Simulation summary

- Ba4Fe2WMoO12 (space group C2): r²SCAN+U (remark: without LO-TO splitting) top zone-centre optical mode 804 cm⁻¹
- InN (space group P-6m2): DFT-PBEsol (remark: without LO-TO splitting) top zone-centre optical mode 298 cm⁻¹ [measured: InN (F-43m): highest zone-centre phonon 457 cm⁻¹ (film, Raman scattering)]
- Gd2Si2O7 (space group C2/m), -0.75% biaxial strain in the (100) plane: rigid-ion Morse (force field) (remark: without LO-TO splitting) top zone-centre optical mode 979 cm⁻¹
- TiAl2 (space group Cmmm), -3% biaxial strain in the (100) plane: rev-vdW-DF2 (remark: without LO-TO splitting) top zone-centre optical mode 380 cm⁻¹
- HfZrCo2As2 (space group P-4m2), on the lattice of HfZrIr2As2: DFT-HSE06 (remark: without LO-TO splitting) top zone-centre optical mode 213 cm⁻¹
- SrCaGa4O8 (space group Imm2): DFT-r2SCAN (remark: without LO-TO splitting) top zone-centre optical mode 795 cm⁻¹
- Sc3Te2Se (space group P-3m1): DFT-HSE06 (remark: without LO-TO splitting) top zone-centre optical mode 248 cm⁻¹
- LaYSbC2 (space group I4mm): MACE-MPA-0 (machine-learned potential) (remark: without LO-TO splitting) top zone-centre optical mode 492 cm⁻¹
- Sr2BiAlTe5 (space group Cmc21): r²SCAN+rVV10 (remark: without LO-TO splitting) top zone-centre optical mode 353 cm⁻¹
- Ti3Ga5 (space group Pmmm): DFT-HSE06 (remark: without LO-TO splitting) top zone-centre optical mode 318 cm⁻¹
- MoCl6 (space group P-31m), at 1 GPa: DFT (LDA) (remark: without LO-TO splitting) top zone-centre optical mode 405 cm⁻¹
- Ti3TaNb2W3Al3 (space group Imm2), +2% biaxial strain in the (001) plane: PET-OMat-S+D3(BJ) (machine-learned potential) (remark: without LO-TO splitting) top zone-centre optical mode 339 cm⁻¹
- Sc2AuGe3 (space group P3m1): PET-MAD-S 1.6 (machine-learned potential) (remark: without LO-TO splitting) top zone-centre optical mode 245 cm⁻¹
- YZrIr2Al (space group I-4m2), +1.2% uniaxial strain along [001]: DFT-r2SCAN (remark: without LO-TO splitting) top zone-centre optical mode 339 cm⁻¹
- Cu2CdGeSeTe3 (space group Cm), +0.75% biaxial strain in the (001) plane: DFT-PBEsol (remark: without LO-TO splitting) top zone-centre optical mode 231 cm⁻¹
- WMoTaC3 (space group P-6): PET-OMat-S (machine-learned potential) (remark: without LO-TO splitting) top zone-centre optical mode 622 cm⁻¹
- Y3RuO6 (space group R-3): DFT-r2SCAN (remark: without LO-TO splitting) top zone-centre optical mode 658 cm⁻¹
- D03 Fe3Ge, -1.2% uniaxial strain along [111]: DFT-HSE06 (remark: without LO-TO splitting) top zone-centre optical mode 283 cm⁻¹
- YScIn2N4 (space group I4/mmm), at 8 GPa: PET-OMat-S+D3(BJ) (machine-learned potential) (remark: without LO-TO splitting) top zone-centre optical mode 534 cm⁻¹
- Ag2AuIn (space group P4/mmm): PET-OMat-S (machine-learned potential) (remark: without LO-TO splitting) top zone-centre optical mode 135 cm⁻¹
- MoRu4Co (space group R3), +0.8% biaxial strain in the (0001) plane: PET-OMat-S (machine-learned potential) (remark: without LO-TO splitting) top zone-centre optical mode 229 cm⁻¹
- ScPt2Hg (space group P4/mmm): PET-MAD-S 1.6 (machine-learned potential) (remark: without LO-TO splitting) top zone-centre optical mode 209 cm⁻¹
- Ta2Ru (space group I4/mmm): PET-MAD-S 1.6 (machine-learned potential) (remark: without LO-TO splitting) top zone-centre optical mode 212 cm⁻¹
- K5Pr4Si4O16F (space group I-4): DFT-r2SCAN (remark: without LO-TO splitting) top zone-centre optical mode 944 cm⁻¹
- InVSbF6 (space group P3): r²SCAN+U+rVV10 (remark: without LO-TO splitting) top zone-centre optical mode 465 cm⁻¹
- Hg4S2SeTe (space group I-42m): MACE-MPA-0 (machine-learned potential) (remark: without LO-TO splitting) top zone-centre optical mode 220 cm⁻¹
- Ca4Zn2SbAsBi2 (space group Cm): DFT-PBEsol (remark: without LO-TO splitting) top zone-centre optical mode 247 cm⁻¹
- ZrHf3Al2C2 (space group P3m1): PET-OMAD-S (machine-learned potential) (remark: without LO-TO splitting) top zone-centre optical mode 596 cm⁻¹
- AuRhS2 (space group P2/c): DFT-r2SCAN (remark: without LO-TO splitting) top zone-centre optical mode 409 cm⁻¹
- BaLaAu2Sn2 (space group P-3m1): MACE-MPA-0 (machine-learned potential) (remark: without LO-TO splitting) top zone-centre optical mode 138 cm⁻¹
- BiSbSTeSe (space group Cm): rVV10 (remark: without LO-TO splitting) top zone-centre optical mode 216 cm⁻¹
- LaCuGe (space group P-6m2), +0.75% biaxial strain in the (0001) plane: MACE-MPA-0 (machine-learned potential) (remark: without LO-TO splitting) top zone-centre optical mode 174 cm⁻¹